Computed values

Y2Ti2O5Te2 (I4/mmm), at a temperature of 300 K by r2SCAN+rVV10 → frequency at 50% cumulative lattice thermal conductivity for 100 nm grains 77 cm⁻¹, frequency at 90% cumulative lattice thermal conductivity for 100 nm grains 330 cm⁻¹
Re7Ir (P-6m2), wavelength: 633, thickness: 10 by r2SCAN, for the best-conducting or the mean polarisation (remark: above a zero of ε1 at 2.25 eV that is too damped to count) → lowest plasmon energy for the most conductive or the average polarisation 14.22 eV
Sr2ZnO3 (Pnma), positive charge carriers (holes) by HSE06+SOC → thermoelectric power (TEP) at 900 K with doping of 1e+18 per cubic centimetre 824 μV K⁻¹, thermoelectric power (TEP) at 900 K with doping of 1e+19 per cubic centimetre 625 μV K⁻¹, thermoelectric power (TEP) at 900 K with doping of 1e+20 per cubic centimetre 428 μV K⁻¹, thermoelectric power (TEP) at 900 K with doping of 1e+21 per cubic centimetre 236 μV K⁻¹
amorphous Si18S51Se31 by r2SCAN+rVV10 (remark: a learned potential made the glass) → mass density ρm 2.624 g/cm3, E 9.966 GPa, average coordination number Z 2.360, average bond distance 2.187 Å, formation energy E_f -0.272 eV/atom
YCu5 (F-43m) by DFT-r2SCAN → σ_abs/V for a small spherical nanoparticle in water at λ = 400–700 nm 19 μm²/μm³, σ_abs/V for a small spherical nanoparticle in water at λ = 700–1350 nm 7.0 μm²/μm³
Ca2PdPt3Ge4 (P-4m2) by DFT-r2SCAN → (ρλ)_max (worst transport axis) 51.8 ×10⁻¹⁶ Ω m²
BaCO3 (R3m) by DFT-r2SCAN → cv at 298 K 0.419 kJ/(kg K)
C18H12N2O4Zn (P-1) by r2SCAN+rVV10 → linear pressure coefficient of Eg 124 meV/GPa, calculated volume deformation potential of the band gap aV -1.27 eV, calculated logarithmic volume derivative of the minimum direct bandgap -1.27 eV, hydrostatic bulk modulus 10.2 GPa
ErPdCu4 (F-43m) by DFT-r2SCAN → unscreened Drude plasma energy 4.87 eV, lowest plasmon excitation energy 9.54 eV, −ε1/ε2 at 633 nm 0.15, solar absorptivity of the opaque material 36 %, luminous transmittance T_lum for a 10 nm thin film 30 %, absorptive part ε2 of the interband dielectric function averaged from 800 to 2500 nm 41
Ba2CuOsO6 (I4/mmm) by DFT-r2SCAN → Pugh's ratio B/G 2.41, vl 4.94 km/s, transverse sound velocity 2.56 km/s, mean sound velocity vm 2.86 km/s, Debye temp. 359 K, minimum lattice thermal conductivity 1.0 W/(m K)
Sr3Hf2VO9 (C2/m) by r2SCAN+U → Pugh's ratio B/G 1.69, vl 6.67 km/s, transverse sound velocity 3.84 km/s, mean sound velocity vm 4.26 km/s, Debye temp. 539 K, minimum lattice thermal conductivity 1.4 W/(m K)
MgTeO4 (P2/c), Mg vacancy defect by r2SCAN with HSE06 band edges (remark: further charges may be stable) → ZPL position for electron capture by a center of charge -1 1.60 eV, Franck–Condon shift for electron capture at charge -1 1.17 eV, average phonon energy for electron capture in charge state -1 62 meV, lower bound on the HR factor for electron capture at charge -1 18.9, classical barrier for nonradiative electron capture in the -1 charge state 0.04 eV
Mg2SeS (P-4m2) by a hybrid's calculation of manganese's light (HSE06 ΔSCF on r2SCAN+U's structure, scaled to measurement) → Mn²⁺ photoluminescence (PL) energy 2.205 eV
C16H12Cl2CoN8 (P-1) by r2SCAN+rVV10 and HSE06 → low-frequency dielectric constant 3.6
6H-SiC, Mn replacing Si by r2SCAN, against HSE06's band edges → depth of the donor charge transition level from the CBM 1.43 eV, acceptor ionisation energy (EA − EV) 1.96 eV, energy separation between the deepest defect level and the nearest band edge 1.43 eV
brandtite Ca2Mn(AsO4)2·2H2O by r2SCAN+U → calculated band gap Eg 3.16 eV